r²SCAN gives EuOs3B2 in P6/mmm a shear modulus of 119 GPa and a Young's modulus of 309 GPa.

r²SCAN gives ScSi2 in P6/mmm a volume of 16.8 Å³/atom. In experiments on it, the volume is 15.02 Å³/atom (diffraction).

r²SCAN+rVV10 gives Ba3TaTe5 in P-62m a computed band gap of 0.00 eV.

r²SCAN+rVV10 gives PbN2S2 in P212121 a formation energy of 0.21 eV/atom.